DFT results

When Ca2InCl5 (No. 63) is calculated with a hybrid's calculation of manganese's light (HSE06 ΔSCF on r2SCAN+U's structure, scaled to measurement), the emission energy E_em of Mn²⁺ is 1.946 eV.
We ran a hybrid's calculation of manganese's light (HSE06 ΔSCF on r2SCAN+U's structure, scaled to measurement) on CaSnF6 (No. 148) and found that its emission energy E_em of Mn²⁺ is 2.408 eV.
We ran a hybrid's calculation of manganese's light (HSE06 ΔSCF on r2SCAN+U's structure, scaled to measurement) on Na7Mg8Au7HfSn3Sb2O28 (No. 1) (ion: Mn2+) and found that its emission energy E_em of Mn²⁺ is 1.62 eV.
We ran a hybrid's calculation of manganese's light (HSE06 ΔSCF on r2SCAN+U's structure, scaled to measurement) on Zn(C2H7ON4)(PO4) (No. 14) and found that its emission energy E_em of Mn²⁺ is 1.993 eV.
We ran a hybrid's calculation of manganese's light (HSE06 ΔSCF on r2SCAN+U's structure, scaled to measurement) on Ca2HfO4 (No. 55) and found that its emission energy E_em of Mn²⁺ is 1.59 eV.
We ran a hybrid's calculation of manganese's light (HSE06 ΔSCF on r2SCAN+U's structure, scaled to measurement) on MgZnGaS3Cl (No. 7) and found that its emission energy E_em of Mn²⁺ is 1.71 eV.
When ZnInO(PO4) (No. 58) is calculated with a hybrid's calculation of manganese's light (HSE06 ΔSCF on r2SCAN+U's structure, scaled to measurement), the emission energy E_em of Mn²⁺ is 1.73 eV.
When Ca2ZnSi2O7 (No. 113) is calculated with a hybrid's calculation of manganese's light (HSE06 ΔSCF on r2SCAN+U's structure, scaled to measurement), the emission energy E_em of Mn²⁺ is 2.38 eV.
When Cs3Mg2F7 (No. 139) is calculated with a hybrid's calculation of manganese's light (HSE06 ΔSCF on r2SCAN+U's structure, scaled to measurement), the emission energy E_em of Mn²⁺ is 2.231 eV.
We ran a hybrid's calculation of manganese's light (HSE06 ΔSCF on r2SCAN+U's structure, scaled to measurement) on Sr2CaF6 (No. 164) and found that its emission energy E_em of Mn²⁺ is 2.38 eV.
When spinel MgGa2O4 (No. 227) is calculated with a hybrid's calculation of manganese's light (HSE06 ΔSCF on r2SCAN+U's structure, scaled to measurement), the emission energy E_em of Mn²⁺ is 2.41 eV.
We ran a hybrid's calculation of manganese's light (HSE06 ΔSCF on r2SCAN+U's structure, scaled to measurement) on BaMgF4 (No. 63) and found that its emission energy E_em of Mn²⁺ is 1.841 eV.